Calculated properties

[DD-r²SCANH] Br2I4Sn3 (space group P-3m1), point defect Se_Br, 12.5% Se (remark: doubtful): net spin magnetization integrated over the cell = 0.500 Bohr magnetons, maximum local spin moment = 0.118 Bohr magnetons
[HISS] β-GaLiO2, on the r2SCAN structure: calculated smallest direct gap = 6.07 eV [observed: band gap = 5.2 eV]
[DFT-r2SCAN] TiP4O12 (space group Pbcn): density of states effective mass for electrons = 9.2 m₀, conduction band effective density of states Nc at 300 K = 7e+20 per cm³, energy separation to the next conduction band = 0.00 eV, density of states effective mass of holes = 30 m₀, effective DOS Nv (T = 300 K) = 4.2e+21 per cm³, energy separation between the two highest valence bands = 0.00 eV
[r²SCAN+U] F3K2MnO4S (space group P2_1/c): atomic volume = 15.0 Å³/atom [observed: F3K2MnO4S (Pbcn): volume = 15.02 Å³/atom (diffraction)]
[HSE06 with spin–orbit coupling] TaSe3 (space group P21/m), holes: S (600 K, doping 1e+18 cm⁻³) = 17 μV K⁻¹, S (600 K, doping 1e+19 cm⁻³) = 22 μV K⁻¹, S (600 K, doping 1e+20 cm⁻³) = 60 μV K⁻¹, S (600 K, doping 1e+21 cm⁻³) = 63 μV K⁻¹
[DFT-r2SCAN] Fe3Si2Ti (space group P-3m1): calculated band gap = 0.67 eV
[DFT-HSE06] NiSiSr2 (space group Amm2): calculated band gap = 0.00 eV
[DFT-r2SCAN] SnTb2Te (space group I4_1/amd): formation energy of the most stable exchange antisite pair = 0.29 eV
[r²SCAN+rVV10] Se8Ti3Zr (space group R-3m): plasma frequency = 0.89 eV, square root of the mean-square Fermi velocity = 2.54 ×10⁵ m/s, product of resistivity and mean free path = 182 ×10⁻¹⁶ Ω m², minimum plasma frequency = 0.36 eV, largest principal value of ωp = 1.06 eV, figure of merit ρλ along the optimal transport axis = 134 ×10⁻¹⁶ Ω m²
[r²SCAN+rVV10] Ag3Br6Cl2Ru (space group C2/m): atomic volume = 25.8 Å³/atom
[DFT-PBEsol] As2BaO8V (space group C2/m), at 15 GPa: DOS within ~0.4 eV of EF = 0.204 states/eV per atom, electron spin polarization in an energy window around EF = 95.20 %, maximum local spin moment = 0.932 Bohr magnetons
[DFT-PBEsol] BaCu2SrZn2 (space group P-3m1): formation energy = -0.09 eV per atom
[DFT-r2SCAN] Al3CoLa3Si2 (space group P-62m): atomic volume = 21.8 Å³/atom
[DFT-r2SCAN] AlGe3La2Pd4 (space group P-4m2): number of 3p electrons per aluminum atom in filled states = 2.0, aluminum 3p band centre (filled states only, Fermi level at zero) = -2.92 eV, number of 4s electrons per germanium atom in filled states = 1.4, germanium 4s band centre (filled states only, Fermi level at zero) = -8.89 eV, number of 4p electrons per germanium atom in filled states = 2.8, germanium 4p band centre (filled states only, Fermi level at zero) = -3.03 eV
[DFT-r2SCAN] HgPbTe4Zn2 (space group C2/m): density = 7.985 g/cm3, mean nearest-neighbour distance = 2.924 angstrom, lattice constant a = 14.35 angstrom, lattice constant b = 4.229 angstrom, cell length c = 7.292 angstrom, lattice angle β of the conventional cell = 99.71 deg
[DFT-r2SCAN] Eu2GeNi4Si3 (space group P4mm): zz component of the Ge electric-field-gradient tensor in its principal axis system = 7.57 ×10²¹ V/m², EFG asymmetry parameter η at the Ge site = 0.01, Ge quadrupolar coupling constant CQ (absolute value) = 35.9 MHz, highest-frequency Ge NQR line = 5.98 MHz
[rVV10] I3Sn (space group C2/m) (remark: without LO-TO splitting): highest phonon wavenumber at q = 0 (without LO–TO splitting) = 194 cm⁻¹
[DFT-r2SCAN] Ca2(C2O4)Cl2·2H2O (space group C2/m): B/G = 1.78, P-wave velocity VP = 5.90 km/s, transverse acoustic velocity = 3.34 km/s, mean sound speed = 3.72 km/s, TD = 487 K, κ_min = 1.4 W/(m K)
[r²SCAN with spin–orbit coupling] ZnCN2 (space group R-3m), holes: S (900 K, doping 1e+18 cm⁻³) = 825 μV K⁻¹, S (900 K, doping 1e+19 cm⁻³) = 627 μV K⁻¹, S (900 K, doping 1e+20 cm⁻³) = 428 μV K⁻¹, S (900 K, doping 1e+21 cm⁻³) = 230 μV K⁻¹
[r²SCAN with HSE06's shift] amorphous Se-As (17 at.% As, balance Se) (remark: a learned potential made the glass): n at 1550 nm = 2.740
[r²SCAN with HSE06 band edges] MgAl2O4 (space group Cmcm), Be on Al's site (remark: further charges may be stable): photoluminescence linewidth at 300 K for recombination of a conduction-band electron with the defect in charge state 0 = 0.86 eV
[r²SCAN with spin–orbit coupling] alpha-Li3N, negative charge carriers (e⁻): S (600 K, doping 1e+18 cm⁻³) = -552 μV K⁻¹, S (600 K, doping 1e+19 cm⁻³) = -360 μV K⁻¹, S (600 K, doping 1e+20 cm⁻³) = -193 μV K⁻¹, S (600 K, doping 1e+21 cm⁻³) = -66 μV K⁻¹
[r²SCAN+rVV10] CaSb2Sn (space group I4/mcm): DOS(EF) (with SOC) = 0.22 per eV per atom
[DFT-HSE06] high-temperature clinoenstatite (MgO3Si), point defect V_Mg, site 4e at 0 0.74 0.25: (−1/−2) CTL above the VBM = 1.78 eV, (−1/−2) CTL below the CBM = 4.81 eV
[DFT-r2SCAN] GaGe3La2 (space group Fmmm): absorption cross section per particle volume (C_abs/V) for a small sphere immersed in water, 400 to 700 nm = 18 μm²/μm³, absorption cross section per particle volume (C_abs/V) for a small sphere immersed in water, 700 to 1350 nm = 4.8 μm²/μm³
[r²SCAN with spin–orbit coupling] CCo4Fe2Zn2 (space group I4/mmm): spin contribution to the magnetization = 1.19 T
[DFT-r2SCAN] TiRu3 (space group P63/mmc) (remark: without LO-TO splitting): highest phonon wavenumber at q = 0 (without LO–TO splitting) = 244 cm⁻¹
[DFT-r2SCAN] Cu5Ge (space group Cmmm): modulus of rigidity = 45.0 GPa, Young modulus = 123 GPa, Poisson's coefficient ν = 0.36, density = 8.98 g/cm3, bulk modulus (K) = 151 GPa, universal elastic anisotropy (AU) = 2.8
[r²SCAN with HSE06 band edges] BaO7Pr2Sc2 (space group P4_2/mnm), point defect V_Ba (remark: further charges may be stable): photoluminescence linewidth at 300 K for recombination of a conduction-band electron with the defect in charge state -1 = 0.65 eV
[optB88-vdW] HfZrMoZn (space group F-43m), (110) surface, 9.3 Å film: DOS within ~0.2 eV of EF = 0.905 states/eV per atom
[DFT-r2SCAN] IrLiMgO4 (space group Imma): cohesive energy with SOC = 4.77 eV per atom
[PBEsol+DMFT at 600 K with no U on the anions and a fixed double counting] BBeMn6Nb6PSi3 (space group P3), double counting: fixed, bands: pbesol, kelvin: 600: spectral weight on magnetic ions normalised to the total at the poorer edge of the DMFT energy gap, assigned 0 if there is no gap or a broad band sets it = 0.00 %